DFT results

Task: estimate the DFT-PBEsol result for Rb3W (Fm-3m).
Answer: compression modulus 9 GPa

Task: estimate the r2SCAN+rVV10 result for Tl2PbF6 (P-3m1).
Answer: compression modulus 37 GPa

Q: What does DFT-r2SCAN give for the nickel palladium silicide NiPdSi (Pnma)?
A: The compression modulus is 203 GPa.

Q: What does r2SCAN+rVV10 give for RbTlO2 (R-3m)?
A: The compression modulus is 88 GPa.

Task: estimate the DFT-PBEsol result for zinc blende AlAs (uniaxially strained by -0.5% along [001]).
Answer: compression modulus 73 GPa
When unstrained AlAs (zincblende, F-43m) is measured, the bulk modulus is 77 GPa.

Q: What does DFT-PBEsol give for Cd4Se3S (Cm)?
A: The compression modulus is 54 GPa.

Q: What does DFT-PBEsol give for Ge2SiC (P-4m2) (uniaxially strained by -1% along [001])?
A: The compression modulus is 113 GPa.

Task: estimate the DFT-PBEsol result for Rb2IBr (P4/mmm).
Answer: compression modulus 12 GPa

Task: estimate the PET-OMAD-S (machine-learned potential) result for intermetallic YCu (Pm-3m).
Answer: compression modulus 72 GPa
Experiment gives it a bulk modulus of 70.1 GPa (single crystal, from measured single-crystal elastic constants).

Task: estimate the DFT-PBEsol result for zinc blende GaAs (F-43m) (biaxially strained by -2% in the (001) plane).
Answer: compression modulus 77 GPa
Experiment gives unstrained GaAs (F-43m) a bulk modulus of 75.2 GPa (300 K).

Q: What does DFT-r2SCAN give for the potassium sodium beryllium fluoride KNaBe2F6 (P21)?
A: The compression modulus is 30 GPa.

Q: What does EAM (force field) give for intermetallic PtCuAl (P3m1) (remark: doubtful: it relaxed to a cell whose proportions differ from the given one's by over 8%)?
A: The compression modulus is 147 GPa.

Task: estimate the DFT-r2SCAN result for rock salt PbTe.
Answer: compression modulus 44 GPa
In experiments on it, the bulk modulus is 38.9 GPa (NaCl-type, 298 K, X-ray diffraction).

Q: What does DFT-PBEsol give for Heusler ScPd2In?
A: The compression modulus is 137 GPa.

Task: estimate the DFT-r2SCAN result for tetragonal HfO2.
Answer: compression modulus 201 GPa
In the lab, HfO2 (PbCl2 type, Pnma) shows a bulk modulus of 340 GPa.

Task: estimate the DFT-PBE result for Pb3STe2 (P-3m1).
Answer: compression modulus 42 GPa

Task: estimate the DFT-r2SCAN result for the rhodium zinc silicide RhZnSi (Pnma) (treated as non-magnetic).
Answer: compression modulus 155 GPa

Task: estimate the DFT-PBEsol result for YCd (Pm-3m).
Answer: compression modulus 64 GPa

Q: What does DFT-r2SCAN give for L21 Fe2TiSi?
A: The compression modulus is 251 GPa.

Q: What does DFT-PBE give for the praseodymium cobalt silicide Pr2Co3Si5 (Ibam)?
A: The compression modulus is 133 GPa.

Task: estimate the DFT-r2SCAN result for the scandium zirconium phosphide ScZrP (P-3m1).
Answer: compression modulus 82 GPa

Task: estimate the DFT-PBEsol result for the scandium aluminum nitride ScAlN2 (P-4m2).
Answer: compression modulus 169 GPa

Q: What does DFT-PBEsol give for cubic BN?
A: The compression modulus is 386 GPa.
When it is measured, the bulk modulus is 400 GPa (zinc blende, Brillouin scattering).

Task: estimate the PET-OMAD-S (machine-learned potential) result for Ga3Sb2As (I-4m2).
Answer: compression modulus 53 GPa

Task: estimate the MACE-MPA-0 (machine-learned potential) result for intermetallic Fe3Ag (Pm-3m).
Answer: compression modulus 154 GPa

Q: What does DFT-r2SCAN give for AlB2-type YB2 (P6/mmm)?
A: The compression modulus is 167 GPa.

Q: What does DFT-r2SCAN give for the lithium tantalum cobalt hydride LiTaCo2H6 (Pmmm) (treated as non-magnetic)?
A: The compression modulus is 147 GPa.

Q: What does RPBE give for rock-salt SiC (Fm-3m)?
A: The compression modulus is 241 GPa.
In the lab, SiC (phase not stated) shows a bulk modulus of 221 GPa.

Q: What does PET-MAD-S 1.6 (machine-learned potential) give for the hafnium tantalum carbide HfTaC (P3m1) (remark: doubtful: the cell is unstable against strain in DFT)?
A: The compression modulus is 191 GPa.

Task: estimate the DFT-PBEsol result for the hafnium nickel germanide HfNiGe (F-43m).
Answer: compression modulus 159 GPa

Q: What does DFT-r2SCAN give for the potassium silver gold oxide K2AgAuO4 (Immm)?
A: The compression modulus is 36 GPa.

Task: estimate the r2SCAN+U result for AlU3O6(OH)6 (R-3).
Answer: compression modulus 45 GPa